optB86b-vdW predicts that YTaN2O [Pmc21] has a calculated smallest direct gap of 2.650 eV. In the lab, YTaN2O (alloy, Pnma) shows a band gap of 2.1 eV (diffuse reflectance).
optPBE-vdW predicts that Al₃Sb₂As [#8] has a calculated smallest direct gap of 0.613 eV.
PBE0 predicts that Ba2La2O5 [P21/c] (remark: doubtful: the step to a band edge, which was taken from another method's bands, may not hold here) has a calculated smallest direct gap of 6.065 eV.
HSE06 predicts that wurtzite-kesterite copper zinc silicon sulfide has a calculated smallest direct gap of 3.060 eV. Measurements on Cu2ZnSiS4 (wurtz-stannite, Pmn21) find a smallest direct gap of 3.32 eV (300 K).
sX-LDA predicts that In₄GaP₄As [#119] has a calculated smallest direct gap of 0.860 eV.
WC gives InGa₂P₃ [#186] a calculated smallest direct gap of 0.893 eV.
HSEsol predicts that HfTiPtS₆ [#156] has a calculated smallest direct gap of 1.063 eV.
r2SCAN+SOC predicts that Ba₅Ta₄O₁₅ [#164] (+3% (0001) biaxial strain, out-of-plane dimension fixed) has a calculated smallest direct gap of 3.447 eV.
HSE06 predicts that K₂HfF₄BrCl [#8] (under an applied pressure of 3 GPa) has a calculated smallest direct gap of 6.620 eV.
HSE06 predicts that InGa₃P₃Sb [#160] (biaxially strained by +1% in the (0001) plane) has a calculated smallest direct gap of 0.354 eV, an energy relative to the unstrained cell of 2.295 meV/atom and a mean in-plane stress, positive in tension of 1.529 GPa.
mTASK gives AuGaSe₂ [#122] (remark: doubtful: the gap is so narrow that the bands may be crossed or inverted) a calculated smallest direct gap of 0.098 eV.
HSE06 predicts that zinc oxide (ZnO) [#156] (biaxially strained by +1.2% in the (0001) plane) has a calculated smallest direct gap of 2.439 eV and a median energy of the optical transitions of 10.07 eV. As measured, unstrained ZnO (P63mc) has a band gap of 3.35 eV (300 K).